Calculated properties

crystal & space group & case & method & remark & volume [Å³/atom] & experimental value \\
\hline
monoclinic CaSbO2Cl & #11 & (001)-plane biaxial strain: -1% & GGA-PBEsol & - & 18.4 & - \\
monoclinic lead pyroarsenate & #12 & - & r²SCAN & - & 16.5 & - \\
Ti3Cu & Fm-3m & - & LAK & doubtful: the cells may be in different spin or electronic states, so their differences needn't come from the stated change & 17.0 & Ti3Cu (P4/mmm): volume = 15.53 Å³/atom (diffraction) \\
monoclinic Ce2I3Br2 & #12 & - & r²SCAN+U & - & 37.7 & - \\
monoclinic C15H8F3NO2 & #9 & - & r²SCAN+rVV10 & - & 10.1 & - \\
trigonal Cs6Te2SeS & #143 & - & r²SCAN & - & 47.8 & - \\
monoclinic Ba2CeNpS6 & #14 & - & r²SCAN+rVV10 & - & 28.0 & - \\
Y2O2Se & P-3m1 & -3% uniaxial strain along [11-20] & r²SCAN & - & 17.1 & - \\
rhombohedral Sc2(SeO3)3·3H2O & #161 & - & r²SCAN & - & 12.2 & volume = 12.14 Å³/atom (diffraction) \\
monoclinic Ag2Co2GeO6 & #12 & - & r²SCAN+U & - & 11.2 & - \\
K2TlCuBr4 & Cmcm & - & r²SCAN+rVV10 & - & 31.7 & - \\
cubic Hf2Rh6C & #225 & - & r²SCAN & - & 14.1 & - \\
monoclinic MnPtSe4 & #12 & - & r²SCAN+rVV10 & - & 21.2 & - \\
triclinic C26H24CdF2N8O10 & #2 & - & r²SCAN+rVV10 & - & 9.5 & - \\
La2MgGeO6 & P-1 & - & r²SCAN & - & 11.8 & - \\
tetragonal Rb2MgCl2Br2 & #139 & - & r²SCAN & - & 30.8 & - \\
rhombohedral GaIn3AlN5 & #160 & ε_[11-20] = -2.25%, uniaxial & GGA-PBEsol & - & 13.5 & - \\
NiAs-type TiTe & P63/mmc & - & PET-OMAD-S (machine-learned potential) & - & 20.5 & volume = 20.34 Å³/atom (diffraction) \\
rhombohedral Nb2V3Al & #166 & - & r²SCAN+SOC & - & 15.2 & - \\
CaAl2TiO6 & R-3 & - & GGA-PBEsol & - & 11.7 & - \\
orthorhombic ZrPt & #63 & - & PET-OMat (a learned potential that was trained on PBE), at its own relaxed structure and not DFT's & - & 19.3 & ZrPt (Pm-3m): volume = 18.13 Å³/atom (diffraction) \\
Cs2SiS3 & C2/m & +2% uniaxial strain along [100] & HSE & - & 34.8 & - \\
monoclinic PdPtTe2 & #12 & - & HSE & - & 21.5 & - \\
tetragonal Rb3InBr4 & #139 & - & r²SCAN+rVV10 & - & 38.8 & - \\